Task: estimate the r²SCAN result for Mg₃IrAg₂ intermetallic (space group Cmmm, No. 65).
Answer: DOS at EF with SOC 0.32 per eV per atom

Q: What does r2SCAN with HSE06 band edges give for V_{O} in double perovskite Ba₂MgWO₆ (remark: further charges may be stable)?
A: The emission bandwidth at 300 K for hole capture by a center of charge +1 is 0.62 eV.

Q: What does r²SCAN give for NdPd2Si (space group Pnma)?
A: The Pd–Si nearest-neighbor distance is 2.51 Å and the Nd–Pd nearest-neighbor distance is 2.99 Å.

Task: estimate the r2SCAN+rVV10 result for the cesium aluminum arsenide Cs₆AlAs₃ (space group P2₁/m, No. 11).
Answer: formation energy relative to the convex hull 0.0 meV/atom, cohesive energy per atom 2.40 eV per atom and ρ_calc 4.64 g cm⁻³

Q: What does r2SCAN+rVV10 give for non-crystalline 58.7In₂O₃-41.3ZnO (mol%) (remark: a learned potential made the glass)?
A: The harmonic lattice specific heat CV at 100 K is 0.179 J/g·K, the harmonic lattice specific heat CV at 150 K is 0.256 J/g·K, the harmonic lattice specific heat CV at 200 K is 0.313 J/g·K, the harmonic lattice specific heat CV at 250 K is 0.354 J/g·K, the harmonic lattice specific heat CV at 300 K is 0.383 J/g·K and the harmonic lattice specific heat CV at 400 K is 0.418 J/g·K.

Task: estimate the r2SCAN+rVV10 result for Ba₆SeS₅ (space group C2/m, No. 12) (evaluated at temperature T = 600 K).
Answer: median mean free path of heat-carrying phonons 39 nm, median phonon group velocity (heat-carrying modes) 2.0 km/s and median τ of heat-carrying phonons 17 ps

Task: estimate the PBEsol result for Sr₂Pt₃LiSn₄ intermetallic (space group P4̄m2, No. 115).
Answer: enthalpy of formation -0.8 eV per atom

Q: What does r²SCAN give for the tantalum vanadium boride Ta₂V₃B₆ (space group Cmmm, No. 65) (remark: metallic, and in good metals electrons carry most of the heat)?
A: The ratio of bulk modulus to shear modulus is 1.26, the speed of sound (longitudinal) is 8.08 km/s, the transverse speed of sound is 5.01 km/s, the average sound velocity is 5.53 km/s, the Debye temperature (ΘD) is 776 K and the glass limit of κ_lat is 2.2 W/mK.

Q: What does r²SCAN give for the scandium zirconium gallium carbide ScZr₂GaC (space group P4/mmm, No. 123)?
A: The Re(ε) at 633 nm is 20 and the ε″(633 nm) is 18.

Task: estimate the r2SCAN+U result for Co8OsO4(SO4)7 (space group Pm).
Answer: enthalpy of formation -1.4 eV per atom

Experimentally, MgSiO3 (Ca-poor pyroxene) has a shear modulus of 76 GPa. Experimentally, MgSiO3 (phase not stated) has a Young's modulus of 90 GPa (ceramic).
Task: estimate the r²SCAN result for clinoenstatite (MgSiO3) (space group P21/c).
Answer: rigidity modulus 58 GPa and elastic modulus (E) 150 GPa

Q: What does r2SCAN + SOC give for negative charge carriers (e⁻) in strontium calcium indium arsenide Sr₂CaIn₂As₄ (space group C2/m, No. 12) (remark: The undoped crystal's own electrons and holes change the coefficient by 10 μV/K or more up to 10¹⁸ per cm³ at 600 K and up to 10¹⁹ at 900 K, and the second set's often at heavier doping and lower temperature too. Those values hang on the gap, and on giving electrons and holes the same relaxation time. r2SCAN usually makes a gap too narrow. HSE06 gives these bands a gap of 0.73 eV)?
A: The thermopower at 600 K for a doping level of 1e+18 cm⁻³ is -385 μV K⁻¹, the thermopower at 600 K for a doping level of 1e+19 cm⁻³ is -315 μV K⁻¹, the thermopower at 600 K for a doping level of 1e+20 cm⁻³ is -158 μV K⁻¹ and the thermopower at 600 K for a doping level of 1e+21 cm⁻³ is -44 μV K⁻¹.

Q: What does r²SCAN give for TiVIr2 (space group P4/mmm)?
A: The bare plasma frequency ωpl is 4.80 eV, the square root of the mean-square Fermi velocity is 4.28 ×10⁵ m/s, the interconnect figure of merit ρλ is 10.4 ×10⁻¹⁶ Ω m², the minimum plasma energy ħω_p is 4.60 eV, the ħω_p (max) is 5.19 eV and the electrical resistivity times electron mean free path (ρ·λ) for transport along the best axis is 9.27 ×10⁻¹⁶ Ω m².

Q: What does r²SCAN give for the yttrium silver fluoride YAg₂F₅ (space group Pnma, No. 62)?
A: The rms displacement of F along the a axis at 298 K is 0.145 Å, the u_rms(F) along b at 298 K is 0.138 Å and the u_rms,∥c(F, 298 K) is 0.136 Å.

Task: estimate the r2SCAN+rVV10 result for a (116) slab of thorium ruthenium silicide ThRu₂Si₂ (space group I4/mmm, No. 139).
Answer: surface formation energy 2.2 J/m²

Task: estimate the PBEsol result for BaAg₂SiS₂Te₂ (space group C2, No. 5).
Answer: lowest q = 0 optical phonon frequency ν_opt (minus sign if imaginary) -35.94 cm^-1

Task: estimate the r2SCAN+rVV10 result for Ba₃PbBr₄F₄ (space group P4mm, No. 99).
Answer: enthalpy of formation -3.1 eV per atom

As measured, unstrained Bi2S3 (Pnma) has a volume of 25.11 Å³/atom (diffraction).
Q: What does r2SCAN+D3(BJ) give for bismuthinite (Bi₂S₃) (biaxial ε∥ = +1.5%, (100) plane)?
A: The average volume per atom is 25 Å^3/atom.

Q: What does r2SCAN+U shifted to the HSE06 gap give for the bismuth manganese indium oxide BiMn₂InO₆ (space group R3, No. 146)?
A: The real part of the refractive index at 589 nm with the electric field perpendicular to c is 2.22 and the refractive index nc at 589 nm is 1.89.

Q: What does HSE06 give for KOsONCl₅ (space group P2₁/m, No. 11)?
A: The magnitude of the largest Os magnetic moment within atomic spheres is 0.45 Bohr magnetons.

Task: estimate the r²SCAN result for a (103) slab of Hg-1212 (Ba₂CaCu₂HgO₆) (top layer half a plane of CaHg, then CuO).
Answer: m_loc of the uppermost Cu sites 0.35 Bohr magnetons

Q: What does r²SCAN give for the calcium bismuth zinc oxide Ca₂BiZnO₅ (space group Cmc2₁, No. 36)?
A: The DOS-weighted average phonon frequency ωav is 272 cm^-1, the TD derived from the average phonon frequency is 522 K, the vibrational zero-point energy is 50.6 meV/atom and the specific heat cv at 298 K is 0.439 J/g·K.

Task: estimate the r²SCAN result for the silver copper tantalum telluride Ag₂CuTaTe₄ (space group P4̄2m, No. 111) (under 3 GPa).
Answer: cell parameter a 6.177 Å, unit-cell edge length c 5.861 Å, ρ_calc 7.209 g cm⁻³, mean distance to the closest neighbouring atom 2.596 Å, minimum first-shell distance around Te 2.532 Å and maximum distance from Te to its first-shell neighbors 2.710 Å

Task: estimate the r²SCAN result for Zr₂Co₃Zn intermetallic (space group R3̄m, No. 166).
Answer: average volume per atom 15 Å^3/atom